Simulation summary

[r2SCAN] orthorhombic LaAu2Zn (space group Pnma, no. 62): energy above hull (E_hull) = 19 meV atom⁻¹, cohesive energy = 3.77 eV/atom, density of states at the Fermi level = 0.44 per eV per atom, unrenormalised electronic heat capacity coefficient = 4.16 mJ/(mol K²), density = 11.67 g cm⁻³, DFT+SOC formation energy = -0.728 eV/atom
[PBEsol+DMFT] hexagonal Pd2AgCu2In (space group P-6m2, no. 187): electronic specific-heat coefficient γ = 4.722 mJ/(mol K²)
[r2SCAN] wurtzite AlN: equilibrium volume at room temperature = 10.50 Å^3/atom, crystal density (300 K) = 3.24 g cm⁻³, static bulk modulus = 210 GPa, inverse compressibility at 0 K = 205 GPa, inverse compressibility at room temperature = 204 GPa, constant-pressure heat capacity at room temperature = 30.2 J/(mol K); vs observed: volume 10.43 Å³/atom (diffraction), density 3.25 g/cm³ (ceramic), bulk modulus 202 GPa (wurtzite), heat capacity 29.8 J/(mol K) (wurtzite)
[r2SCAN] monoclinic Y2Zr3Rh4 (space group P21/c, no. 14): energy above hull (E_hull) = 15 meV atom⁻¹, cohesive energy = 6.02 eV/atom, density of states at the Fermi level = 0.54 per eV per atom, unrenormalised electronic heat capacity coefficient = 11.43 mJ/(mol K²), density = 7.84 g cm⁻³
[r2SCAN] tetragonal Fe4Pd15Pt (space group P4/mmm, no. 123): energy above hull (E_hull) = 21 meV atom⁻¹, cohesive energy = 4.43 eV/atom, density of states at the Fermi level = 0.67 per eV per atom, unrenormalised electronic heat capacity coefficient = 31.4 mJ/(mol K²), density = 11.53 g cm⁻³, DFT+SOC formation energy = -0.134 eV/atom
[PBEsol+DMFT] ε-TiO: electronic specific-heat coefficient γ = 0.524 mJ/(mol K²)
[r²SCAN+U] trigonal KCr(SO4)2 (space group P-3, no. 147): constant-volume heat capacity at 50 K = 38 J/(mol K), constant-volume heat capacity at 100 K = 89 J/(mol K), constant-volume heat capacity at 200 K = 154 J/(mol K), constant-volume heat capacity at 298 K = 194 J/(mol K), constant-volume heat capacity at 600 K = 256 J/(mol K), constant-volume heat capacity at 1000 K = 281 J/(mol K)
[PBEsol+DMFT] hexagonal Nb2FeGa3 (space group P63/mmc, no. 194): electronic specific-heat coefficient γ = 22.086 mJ/(mol K²)